{"compound": "Ge0.75Sn0.25Se", "space_group": "Pnma", "system": "random alloy", "method": "r2SCAN+rVV10", "volume per atom [Å³/atom]": 24.6}
{"compound": "GeCl2·2H2O", "space_group": "P2_1/c", "method": "r2SCAN+rVV10", "volume per atom [Å³/atom]": 13.8}
{"compound": "As2IrTh2", "space_group": "P6_3/mmc", "method": "DFT-r2SCAN", "volume per atom [Å³/atom]": 23.8}
{"compound": "NdOs2 Laves phase", "method": "DFT-r2SCAN", "volume per atom [Å³/atom]": 18.7}
{"compound": "ClOTi", "space_group": "Pmmn", "method": "r2SCAN+U+rVV10", "volume per atom [Å³/atom]": 17.1, "experiment": "volume 17.14 Å³/atom (diffraction)"}
{"compound": "B6Co2HfZr", "space_group": "C2/m", "method": "MACE-MPA-0 (machine-learned potential)", "volume per atom [Å³/atom]": 9.2}
{"compound": "Zr13Rh2", "space_group": "P-1", "method": "DFT-r2SCAN", "volume per atom [Å³/atom]": 21.8}
{"compound": "AsCd2I", "space_group": "I-42d", "system": "external pressure of 3 GPa", "method": "DFT-PBEsol", "volume per atom [Å³/atom]": 30.5}
{"compound": "ZrCuAg", "space_group": "P4/nmm", "method": "DFT-HSE06", "volume per atom [Å³/atom]": 17.6}
{"compound": "Sc2RhAl", "space_group": "P4/mmm", "method": "DFT-r2SCAN", "volume per atom [Å³/atom]": 17.9}
{"compound": "InLaS2", "space_group": "R-3m", "method": "WC", "volume per atom [Å³/atom]": 27.8}
{"compound": "xenotime O4PTm", "method": "vdW-DF2", "volume per atom [Å³/atom]": 12.2, "experiment": "volume 11.62 Å³/atom (diffraction)"}
{"compound": "Cd3S4Sr", "space_group": "P4/mmm", "method": "DFT (LDA)", "volume per atom [Å³/atom]": 20.8}
{"compound": "Mg2Rb2SnTe4", "space_group": "C2/m", "method": "HSEsol", "volume per atom [Å³/atom]": 35.2}
{"compound": "NbSiZr", "space_group": "Ima2", "method": "DFT-r2SCAN", "volume per atom [Å³/atom]": 17.7}
{"compound": "CuCoP2O7", "space_group": "P1", "method": "r2SCAN+U", "volume per atom [Å³/atom]": 11.0, "experiment": "volume 10.79 Å³/atom (293 K, diffraction)"}
{"compound": "NPtV3", "space_group": "Pm-3m", "method": "rVV10", "volume per atom [Å³/atom]": 12.5}
{"compound": "Ni15Sb4Ti", "space_group": "P4/mmm", "method": "DFT-r2SCAN", "volume per atom [Å³/atom]": 12.3}
{"compound": "Mg3MoN4", "space_group": "Pmn2_1", "method": "DFT-r2SCAN", "volume per atom [Å³/atom]": 12.8}
{"compound": "FeP3N6", "space_group": "P43212", "method": "r2SCAN+rVV10", "volume per atom [Å³/atom]": 10.9}
{"compound": "TaMnSi2", "space_group": "Cmmm", "method": "DFT-r2SCAN", "volume per atom [Å³/atom]": 13.3}
{"compound": "ordered In0.25Ga0.75N", "space_group": "P-4m2", "method": "PET-OMat-S+D3(BJ) (machine-learned potential)", "volume per atom [Å³/atom]": 12.5}
{"compound": "AlCrFeScTe6", "space_group": "P-1", "method": "r2SCAN+rVV10", "volume per atom [Å³/atom]": 30.1}
{"compound": "(GaxY1−x)2Se3 (x = 0.9375)", "space_group": "Cc", "system": "random substitutional alloy", "method": "DFT-r2SCAN", "volume per atom [Å³/atom]": 25.8}
{"compound": "CsCl-type ITl", "space_group": "Pm-3m", "method": "HSEsol", "volume per atom [Å³/atom]": 35.9, "experiment": "volume 36.99 Å³/atom (diffraction)"}
{"compound": "NiRuSc2", "space_group": "P4/mmm", "method": "DFT (LDA)", "volume per atom [Å³/atom]": 15.0}
{"compound": "Br5LiNpRb", "space_group": "C2/c", "method": "r2SCAN+rVV10", "volume per atom [Å³/atom]": 35.3}
{"compound": "CdOZr3", "space_group": "Cmcm", "method": "DFT-PBEsol", "volume per atom [Å³/atom]": 17.7}
{"compound": "AlCu3Ni", "space_group": "I4mm", "system": "external pressure of 5 GPa", "method": "DFT-PBEsol", "volume per atom [Å³/atom]": 11.3}
{"compound": "KNb4O5F", "space_group": "P4/mmm", "method": "DFT-r2SCAN", "volume per atom [Å³/atom]": 13.2, "experiment": "volume 13.15 Å³/atom (diffraction)"}
{"compound": "P2S3", "space_group": "P21/m", "method": "rev-vdW-DF2", "volume per atom [Å³/atom]": 20.0}
{"compound": "GeLa4SnTe2", "space_group": "P2/m", "method": "r2SCAN+rVV10", "volume per atom [Å³/atom]": 33.8}